First-principles data

formula, space group, case, expt., method, result
BrCoTh, P-3m1, -, -, HSE, highest Co on-site moment magnitude within atom-centered spheres 1.39 Bohr magnetons
Cu2HgSe2SiTe2, Fmm2, -, -, r2SCAN+rVV10, hull distance 37 meV per atom; atomization energy per atom 3.25 eV/atom; density 6.42 g cm⁻³; spin-orbit-corrected formation energy per atom -0.217 eV/atom
B2La2N2PdRh, P-4m2, -, -, PET-OMat-S (machine-learned potential), lowest ω_opt(Γ) (< 0 if imaginary) 101.1 cm-1
CrMnMoV, F-43m, -, -, r²SCAN, n(Mn 3d) per atom summed over filled states 5.8; occupied Mn 3d band centre relative to E_F -2.58 eV
CeBr2, R3m, -, -, r2SCAN+rVV10, local magnetic moment on Ce 1.37 Bohr magnetons
interface between TiAl3 and O-terminated diamond(001), -, -, -, r²SCAN, interface energy -4.60 J/m²
CrAu5, C2/m, -1% uniaxial strain along [001], -, BEEF-vdW, magnetic moment per atom 0.00 μ_B/atom
Al, Fm-3m, -, "volume 16.60 Å³/atom (diffraction), density 2.7 g/cm³ (cast), bulk modulus 76 GPa (fcc)", r²SCAN, zero-point volume expansion 0.91 % of volume; average atomic volume at 300 K 16.21 Å^3/atom; density ρ at T = 300 K 2.76 g cm⁻³; static bulk modulus B_0 92 GPa; K(T = 0 K) 89 GPa; K(T = 300 K) 86 GPa